Computed values

crystal	symmetry	case	experimental value	functional	remark	result
monoclinic Cu₅NiMo	Cm	with the lattice vectors of CoNiCu₅	-	HSE06	-	density of states N(E) averaged over approximately EF ± 0.2 eV 0.426 states/eV per atom
isoferroplatinum (Pt₃Fe)	-	-	ordered moment 3.3 μB (for Fe, neutron diffraction)	PBEsol+SOC	not the ground state	density of states N(E) averaged over approximately EF ± 0.2 eV 1.148 states/eV per atom; maximum local spin moment 3.211 Bohr magnetons; maximum magnitude of the site-projected orbital moment 0.079 Bohr magnetons
orthorhombic Sn₅Ge₂Si₃	Imm2	-	-	SG4	-	density of states N(E) averaged over approximately EF ± 0.2 eV 0.123 states/eV per atom
rhombohedral HfSTe	R3̄m	-	-	optB88-vdW	-	density of states N(E) averaged over approximately EF ± 0.2 eV 0.205 states/eV per atom
tetragonal NiZrTi₂	P4/mmm	with the lattice vectors of Ti₂NbNi	-	r2SCAN	-	density of states N(E) averaged over approximately EF ± 0.2 eV 0.907 states/eV per atom; average Fermi velocity 3.124 10⁵ m/s; intraband plasma frequency ωp (isotropic average) 4.316 eV; ħω_p,ab 4.770 eV; c-axis Drude plasma frequency 3.220 eV; product of resistivity and electron mean free path, averaged over directions 10.68 10⁻¹⁶ Ω m²
orthorhombic Al₃Rh₅	Cmmm	-	-	LDA	-	density of states N(E) averaged over approximately EF ± 0.2 eV 0.657 states/eV per atom
cubic GaPd₂Mg	Fm3̄m	-	-	PBEsol	-	density of states N(E) averaged over approximately EF ± 0.2 eV 0.393 states/eV per atom; average Fermi velocity 8.664 10⁵ m/s; G_VRH 30.03 GPa; Hill Young's modulus EH 83.98 GPa; elastic stiffness coefficient c11 146.1 GPa; elastic stiffness coefficient c12 133.0 GPa
hexagonal Ga₂Ag₃Sr	P6/mmm	-	-	AM05	-	density of states N(E) averaged over approximately EF ± 0.2 eV 0.475 states/eV per atom
hexagonal SnY₄N₂S	P6̄m2	-	-	AM05	-	density of states N(E) averaged over approximately EF ± 0.2 eV 0.307 states/eV per atom
Ti2TaNi	P4/mmm	-	-	PBEsol	doubtful: it relaxed to a cell whose proportions differ from the given one's by over 8%	density of states N(E) averaged over approximately EF ± 0.2 eV 0.942 states/eV per atom; average Fermi velocity 3.005 10⁵ m/s; G_VRH 35.89 GPa; Hill Young's modulus EH 100.3 GPa; elastic stiffness coefficient c11 243.7 GPa; elastic stiffness coefficient c12 110.4 GPa
tetragonal CuPtZr₄ (110) surface	P4/mmm	7.0 Å thick film	-	optB88-vdW	-	density of states N(E) averaged over approximately EF ± 0.2 eV 1.436 states/eV per atom
monoclinic CoMnP₄	P2/m	-	-	PBEsol	-	density of states N(E) averaged over approximately EF ± 0.2 eV 0.283 states/eV per atom; spin polarization near EF -20.63 %; maximum local spin moment 0.446 Bohr magnetons